Task: estimate the HSE result for Rb2GdInO4 in P-3m1, No. 164.
Answer: calculated direct band gap 3.50 eV

Task: estimate the r2SCAN+rVV10 result for Tl3Er2YSe6 in C2/m, No. 12 (remark: 4f levels left out).
Answer: calculated direct band gap 1.88 eV, calculated energy gap including spin-orbit interaction 1.29 eV and calculated lowest direct energy gap with spin–orbit effects 1.66 eV

Task: estimate the r2SCANh result for Lu2W2O9 in Cmce.
Answer: calculated direct band gap 4.68 eV, density 6.38 g cm⁻³ and decomposition energy (negative if stable) 109 meV/atom

Q: What does HSE give for Tl2MgMnO6 in R3, No. 146?
A: The calculated direct band gap is 2.43 eV and the calculated energy gap including spin-orbit interaction is 2.42 eV.

Q: What does HSE give for Ag2GeTeO6 in R3, No. 146?
A: The calculated direct band gap is 2.02 eV.

Task: estimate the HSE result for N2O4 in P2_1/c, No. 14.
Answer: calculated direct band gap 4.28 eV and calculated energy gap including spin-orbit interaction 4.21 eV

Q: What does HSE give for CaSnN2 in R-3m?
A: The calculated direct band gap is 2.95 eV, the calculated energy gap including spin-orbit interaction is 2.88 eV, the density is 5.99 g cm⁻³ and the decomposition energy (negative if stable) is 5 meV/atom.
When CaSnN2 (R-3m) is measured, the band gap is 2.3 eV (UV-vis diffuse reflectance).

Task: estimate the r2SCAN+rVV10 result for (NH4)2Nd2(CO3)(C2O4)3·2H2O in P-1 (remark: 4f levels left out).
Answer: calculated direct band gap 3.57 eV

Task: estimate the HSE result for C10H7FN2O2 in P2_1, No. 4.
Answer: calculated direct band gap 3.30 eV and calculated energy gap including spin-orbit interaction 3.22 eV

Q: What does HSE give for YV(BO3)2 in R-3, No. 148?
A: The calculated direct band gap is 3.52 eV and the calculated energy gap including spin-orbit interaction is 3.35 eV.

Task: estimate the HSE result for alpha-MnMoO4-type CrVO4 in C2/m, No. 12.
Answer: calculated direct band gap 3.68 eV

Q: What does HSE give for DyPaO4 in I4_1/amd, No. 141 (remark: 4f levels left out)?
A: The calculated direct band gap is 4.68 eV.